First-principles data

Crystal	Space group	System	Method	Atomic volume [Å^3/atom]	experiment
barium disulfide	C2/c	-	DFT (LDA)	27.5	volume = 29.04 Å³/atom (diffraction)
Y₂V₃O₉	P2₁	-	r2SCAN+U	11.4	-
NiPd₅Si₃	I-4m2	-1% [100] uniaxial strain	HSEsol	14.3	-
Ba2Cu3In	Fmmm	-	DFT-r2SCAN	27.8	-
NaCdSbS₃	C2/c	-	DFT-r2SCAN	23.6	-
ReSnTeS2Se	Cm	-3% biaxial strain in the (010) plane	DFT-r2SCAN	23.6	-
EuBe13	Fm-3c	-	DFT-r2SCAN	9.7	-
Y₂W₂Si₂C	C2/m	-	DFT-r2SCAN	17.6	-
AgZn₂InSe₄	P-3m1	-	r2SCAN+rVV10	22.6	-
ordered Ba₀.₂₅Ca₀.₇₅O	Cmmm	at a pressure of 6 GPa	DFT (LDA)	14.3	-
W₂IrRh	Pmma	superlattice, 1/1 stacking	AM05	14.4	-
HfCu₅Au₆	Immm	-	DFT-r2SCAN	15.3	-